Simulation summary

Gd3Sn7 (001) surface in Cmmm, Gd2Sn3-terminated, with GdSn4 beneath / DFT (r2SCAN) / workfunction 3.71 eV
skutterudite Rh2Ge3Se3 (01-12) surface, Se-terminated, with 2 Ge beneath / DFT (r2SCAN) / workfunction 4.91 eV
YHfRe3Os in P63mc, (11-20) surface / DFT (r2SCAN) / workfunction 4.05 eV
Fe8Co (101) surface in I4/mmm / DFT (r2SCAN) / workfunction 3.99 eV
ScGaAl, film with its surfaces parallel to the (001) planes, ~8 Å thick, indexed on the ordered crystal's axes, outermost Ga replaced by In / mBEEF / workfunction 3.72 eV
NbSe2 (niobium(IV) selenide) in R-3m, (0001)-oriented surface / r2SCAN+D4 / workfunction 5.07 eV; vs observed: NbSe2 (P63/mmc): work function = 5.9 eV
V3C (100) surface in Pnma, 8.2 Å slab / DFT-PBEsol / workfunction 3.72 eV
Ti3Rh4Au (10-10) surface in R-3m, 3.8 Å slab / hybrid DFT (HSE06) / workfunction 4.15 eV
Na2BaO in P4/nmm, (112) surface / DFT (r2SCAN) / workfunction 2.16 eV
Zr2Zn3 (001) surface in Cmcm, 8.4 Å slab / r2SCAN+SOC / workfunction 4.14 eV
CaCu2O4 in Pmna, (010) surface, ending in half a plane of O over Cu / DFT (r2SCAN) / workfunction 6.73 eV
HfTi4Bi4 (110) surface in I4/m / DFT-PBEsol / workfunction 4.13 eV
Ti3MoPt (001) surface in Cmcm, 4.4 Å slab / DFT (LDA) / workfunction 4.15 eV
NbNiSi (001) surface in Pnma, 14.0 Å slab / DFT-PBEsol / workfunction 4.17 eV
Fe2Pt3 in Fdd2, (100) surface, 4.6 Å film / HSEsol / workfunction 5.38 eV
MoCr2Mn2 (103) surface in I4/mmm / r2SCAN+rVV10 / workfunction 4.21 eV
AlW3N6 (0001) surface in P6_3/mcm / DFT (r2SCAN) / workfunction 7.04 eV
EuPdIn2 (021) surface in Cmcm, Eu-terminated, with In beneath / DFT (r2SCAN) / workfunction 3.39 eV
pentlandite nonacobalt octasulfide (210) surface / DFT (r2SCAN) / workfunction 4.82 eV
Pt4Si in Cmmm, (131) surface / DFT (LDA) / workfunction 5.74 eV
Co3Ni4Cu (103) surface in P4/mmm / DFT (r2SCAN) / workfunction 4.82 eV
NbAu4, (0001) film, about 12 Å thick ({111} on the underlying cubic axes) / DFT-PBEsol / workfunction 5.08 eV
Sc4Ru2PdGa (11-20) surface in R-3m, 9.1 Å slab / DFT-PBEsol / workfunction 3.80 eV
Ti2Ru3As2 (10-11) surface in R3m, terminated by half a layer of As, with Ti beneath / DFT (r2SCAN) / workfunction 3.71 eV
Sc4RuZn (101) surface in P4/mmm, 12.4 Å slab / OFR2 / workfunction 3.01 eV
NbCrP (001) surface in Pnma, Nb-terminated, with P beneath / DFT (r2SCAN) / workfunction 3.97 eV
Mn5FeGe3 in P63/mcm, (11-20) surface / DFT (r2SCAN) / workfunction 4.51 eV
CaRu2GeP (101) surface in I4mm, Ca-terminated, with Ru beneath / DFT (r2SCAN) / workfunction 2.75 eV
Zr3ON in C2/m, (001) surface / DFT (r2SCAN) / workfunction 4.11 eV
KTl, film with its surfaces parallel to the (11-20) planes, ≈11 Å thick, Tl → Ga substitution at the outermost Tl sites / DFT-PBEsol / workfunction 2.52 eV
Ag2AlTe3 (010) surface in Cc, 13.3 Å slab / DFT (r2SCAN) / workfunction 5.61 eV
La3Ir2 (0001) surface in R-3, La-terminated, with 3 La beneath / DFT (r2SCAN) / workfunction 2.57 eV